DFT results

When Gd2CuO4 (I4/mmm) is measured, the band gap is 1.41 eV (powder, diffuse reflectance). With HSE06+D3, we obtain for tetragonal Gd$_2$CuO$_4$ (gadolinium cuprate) (I4/mmm) a calculated band gap of 2.53 eV.